Computed values

Cu2Ga2STe3 (space group C2), [100]–[010] shear strain: +5.4% / r2SCANh / computed energy gap 1.32 eV
Co4Zn (100) surface (space group I4/m), 8.3-Å-thick slab / PBEsol+DMFT / computed energy gap 0.00 eV
CaNp2O8Zn (space group Cmmm) / HSE / computed energy gap 3.22 eV
Br6Na2Zr (space group R-3) / HSE / computed energy gap 3.85 eV
LiNaRaSe4Sn (space group I-4), [001] axis strained by +3.6%, remaining dimensions unchanged / r2SCAN+D3(BJ)+SOC / computed energy gap 2.39 eV
C20H16Br2CuN8S2 (space group P-1) / HSE / computed energy gap 2.84 eV
C18H16S2 (space group P-1) / HSE / computed energy gap 2.41 eV
ThCu2Ge2 (space group I4/mmm) / r²SCAN / computed energy gap 0.00 eV
Ni2O4Zn (space group I41/a) / HSE / computed energy gap 1.72 eV
SnSiTe3 (space group C2/m) / HSE / computed energy gap 0.26 eV
Ba2BiInS5 (space group Cmc21) / GGA-PBEsol / computed energy gap 1.39 eV [measured: band gap = 1.55 eV (UV-vis-NIR optical absorption)]
Ag2InSr2 (010) surface (space group C2/c), 12.2-Å-thick slab / rev-vdW-DF2 / computed energy gap 0.00 eV
CaO7P2Pt (space group Imma) / r²SCAN / computed energy gap 0.73 eV
Cl6Ga2HgLi2 (space group P-1) / HSE / computed energy gap 3.88 eV
coesite (O2Si) (space group C2/c) / DD-RSH-CAM / computed energy gap 10.44 eV [measured: O2Si (amorphous, fused silica): band gap = 9.0 eV (298 K)]
I6InSrTl2 (space group R3) / HSE / computed energy gap 0.62 eV
HgZn2S3 (space group Fdd2) / r2SCANh / computed energy gap 2.08 eV
cotunnite-type H2Mg / LDA / computed energy gap 1.60 eV
VPd2 (space group Immm), +2% biaxial strain in the (010) plane, other dimensions held / HSE / computed energy gap 0.00 eV
rutile SnO2 (space group P42/mnm), +1.5% biaxial strain in the (100) plane / HSE / computed energy gap 2.74 eV [measured: unstrained SnO2 (tetragonal, P42/mnm): band gap = 3.6 eV]
CuSnSr (space group P4/nmm) / HSE / computed energy gap 0.00 eV
spinel Al2HgS4 / HSE / computed energy gap 2.37 eV
BeCN2 (space group Cm) / HSE / computed energy gap 3.76 eV
Ba2BiFeS5 (space group Pnma) / B3LYP / computed energy gap 2.70 eV [measured: band gap = 1.28 eV (orthorhombic Pnma, powder, UV-vis-NIR absorption)]